First-principles data

orthorhombic SnGaMgY (Pmmm) / DFT (r2SCAN) / formation energy per atom -0.51 eV per atom
orthorhombic Zr2Mg2SrO7 (Imm2) / r²SCAN+D3(BJ) (remark: doubtful: it includes the strain energy of another functional's geometry) / formation energy per atom -3.38 eV per atom
TiRh2Ga (P4/mmm) / AM05 / formation energy per atom -0.76 eV per atom
cubic Sc3CdN (Pm-3m) / r²SCAN+rVV10 / formation energy per atom -1.18 eV per atom
monoclinic FeAg2K3Cl9 (C2/m) / r²SCAN+U+rVV10 / formation energy per atom -1.39 eV per atom
monoclinic AcCeK2Te4 (P2/m) / r²SCAN+rVV10 / formation energy per atom -1.71 eV per atom
monoclinic SnHfTl2Te4 (P2/m) / r²SCAN+rVV10 / formation energy per atom -0.57 eV per atom
trigonal ordered Mg0.5Zn0.5O (P3m1) / DFT (r2SCAN) (remark: doubtful: it includes the strain energy of another functional's geometry) / formation energy per atom -2.30 eV per atom
orthorhombic K2Cs2H3Br (Pmmm) / vdW-DF3-opt2 / formation energy per atom -0.64 eV per atom
tetragonal AlGaNa2Se4 (I-4) / r²SCAN+rVV10 / formation energy per atom -1.10 eV per atom
monoclinic NiCuAgO4 (P2/m) / DFT (r2SCAN) / formation energy per atom -0.68 eV per atom
tetragonal Ga3Y4Ag (P4/mmm) / DFT (PBEsol) / formation energy per atom -0.58 eV per atom
ScSb (Pm-3m) / LAK / formation energy per atom -0.50 eV per atom [experiment: ScSb (Fm-3m): formation enthalpy -224 kJ/mol (298 K, direct synthesis calorimetry)]
apatite-type Mn3Ba5O12Cl / r²SCAN+U / formation energy per atom -2.50 eV per atom
orthorhombic Zn2Au3Cu3Ba8 (Fmm2), Fmm2 configuration, 25% heteroatomic pairs / PET-OMat-S (machine-learned potential) / formation energy per atom -0.33 eV per atom
triclinic ordered Rb0.25K0.75Cl2 (P1) / DFT (r2SCAN) (remark: doubtful: it includes the strain energy of another functional's geometry) / formation energy per atom -1.53 eV per atom
rhombohedral Zn3Pt5 (R-3m) / DFT-LDA (remark: doubtful: it includes the strain energy of another functional's geometry) / formation energy per atom -0.38 eV per atom
tetragonal ZnW2Si3 (P4mm) / DFT (PBEsol) / formation energy per atom -0.15 eV per atom
Ge6SnTe8 (R-3), sheet, 1 layer / DFT-LDA (remark: doubtful: it includes the strain energy of another functional's geometry) / formation energy per atom 0.10 eV per atom
tetragonal Fe2YbGe2 (I4/mmm), spin-polarized, FM / BLYP (remark: doubtful: it includes the strain energy of another functional's geometry) / formation energy per atom -0.30 eV per atom
rhombohedral HgCs4P2 (R-3m) / DFT (PBEsol) / formation energy per atom -0.39 eV per atom
cubic Ac2Pb2O7 (Fd-3m) / DFT (r2SCAN) / formation energy per atom -2.31 eV per atom
monoclinic BiSbSeTe2 (Cm) / MACE-MPA-0+D3(BJ) (machine-learned potential) / formation energy per atom -0.27 eV per atom
hexagonal Pb4Rh3Co3Ba2 (P6/mmm), superlattice period 1 + 1 / DFT (PBEsol) / formation energy per atom 0.05 eV per atom
hexagonal ZrTe (zirconium monotelluride) (P-6m2) / WC / formation energy per atom -1.00 eV per atom
orthorhombic AgCuY2 (Amm2) / DFT-LDA (remark: doubtful: it includes the strain energy of another functional's geometry) / formation energy per atom -0.22 eV per atom
orthorhombic Au4Pd6LaCa (Immm) / DFT (r2SCAN) / formation energy per atom -0.58 eV per atom
monoclinic In2Pt3Mg (P2/m) / DFT (r2SCAN) / formation energy per atom -0.65 eV per atom
CuMgScSe3 (P21/m) / DFT (r2SCAN) / formation energy per atom -1.28 eV per atom
LaNiCN (P4/nmm) / DFT (r2SCAN) / formation energy per atom -0.61 eV per atom
monoclinic CoRbH4 (C2/m) / DFT (r2SCAN) / formation energy per atom -0.08 eV per atom
monoclinic CdAg2SiSeS3 (Pc) / hybrid DFT (HSE06) / formation energy per atom -0.55 eV per atom